Formula, Space group, Case, Theory, Average volume per atom [Å3/atom], expt.
Ba2O6PuSb, "I4/m, tetragonal", -, r2SCAN meta-GGA, 15.7, -
MnTe4V, "P2/m, monoclinic", -, r²SCAN+rVV10, 26.3, -
AgAlTe2, "P-4m2, tetragonal", -, PET-OMat-S (machine-learned potential), 31.5, AgAlTe2 (I-42d): volume 29.31 Å³/atom (diffraction)
AuCa2Mg, "P4/mmm, tetragonal", -, r2SCAN meta-GGA, 27.2, -
CdSe3Zn2, "P3m1, trigonal", at 1.5 gigapascals, GGA-PBEsol, 23.6, -
IrOSr6, "P-31m, trigonal", -, HSE06 hybrid DFT, 40.4, -
C6MoNbSi4, "P3m1, trigonal", -, TM, 11.3, -
Hg6S3SeTe2, C2/m, -, PET-OMat-S (machine-learned potential), 25.2, -
F6HIr, "C2/m, monoclinic", -, r²SCAN+rVV10, 12.2, -
Pd5SiTa, "P4/mmm, tetragonal", -, PET-OMat-S (machine-learned potential), 15.5, -
Os3Sc14Te8, "P4/mnc, tetragonal", -, r²SCAN+rVV10, 23.7, -
BaMgZrSe4, P4/nbm, +1.6% biaxial strain in the (001) plane, PET-OMat-S (machine-learned potential), 34.1, -